Calculated properties

crystal	space group	case	functional	volume [Å³/atom]	observed
strontium selenide (Sr5Se7)	P-1	-	r2SCAN+rVV10	31.4	-
Ba3SiS4O	R3m	at 2 GPa	DFT-r2SCAN	26.8	-
BaSrAl4S4Se4	C222	at 6 GPa	DFT-r2SCAN	23.3	-
AuSb2Xe2F12	P-1	-	r2SCAN+rVV10	17.6	-
ScRh5	Cmmm	-	DFT-r2SCAN	14.5	-
Zn3GeO5	P2	-	DFT-r2SCAN	10.3	-
Cr2NiIn intermetallic	R-3m	-	DFT-r2SCAN	14.7	-
ScAuAl intermetallic	P-62m	-	optPBE-vdW	18.8	-
TlBrO4	Pnma	-	DFT-r2SCAN	17.8	-
Ba2Ca2Cd2AsPBi2	Cm	-	DFT-r2SCAN	31.3	-
radium titanium oxide (Ra3Ti2O7)	I4/mmm	-	DFT-r2SCAN	15.1	-
ordered Rb2Al2.5In0.5	Imm2	-1% biaxial strain in the (001) plane	MACE-MPA-0 (machine-learned potential)	32.7	-
PdMo(NH3)4O4	I41/amd	-	r2SCAN+rVV10	9.6	volume = 9.84 Å³/atom (diffraction)
sodium mercury telluride (Na8HgTe4)	P4/mmm	-	r2SCAN+rVV10	30.2	-
C15 CaPt2	Fd-3m	-	r2SCAN+rVV10	18.4	-
Rb3U2HfTe6	C2/m	-	r2SCAN+rVV10	36.2	-
NiP2Se7	C2	-	r2SCAN+rVV10	23.8	-
RhMgIn3 intermetallic	Pm-3m	-	PET-OMat-S (machine-learned potential)	27.7	-
TlAg3TiTe4	P-43m	-	r2SCAN+rVV10	33.0	-
PbSnSSe	P2/m	-	DFT (LDA)	25.1	-
La2MgGeN	P4/mmm	-	DFT-r2SCAN	22.4	-
gallium aluminum arsenide (GaAl2As3)	P3m1	-	DFT-PBEsol	23.0	-
ruthenium zinc silicide (Ru3Zn2Si)	Cmmm	-	DFT-HSE06	13.0	-
tin sulfide (SnS2)	R-3m	at 1 GPa	SevenNet-l3i5+D3(BJ) (machine-learned potential)	22.1	-
VAsO2	C2/m	-	r2SCAN+U	12.3	-
Cd2Hg3S2Te3	Cm	-	DFT-PBEsol	30.5	-
MnAu6Ga2 intermetallic	C2/c	-	DFT-r2SCAN	17.6	-
lithium gold phosphide (LiAuP2)	C2/m	-	r2SCAN-L	19.0	-
chalcopyrite MgSiN2	-	-	DFT-r2SCAN	10.6	-
Ti2MoIn intermetallic	P4/mmm	-	DFT-r2SCAN	17.4	-
Bi2NiSiS6	P1	-	r2SCAN+rVV10	23.3	-
indium bismuth oxide (InBiO4)	Cmmm	+0.75% biaxial strain in the (001) plane	SevenNet-l3i5 (machine-learned potential)	14.1	-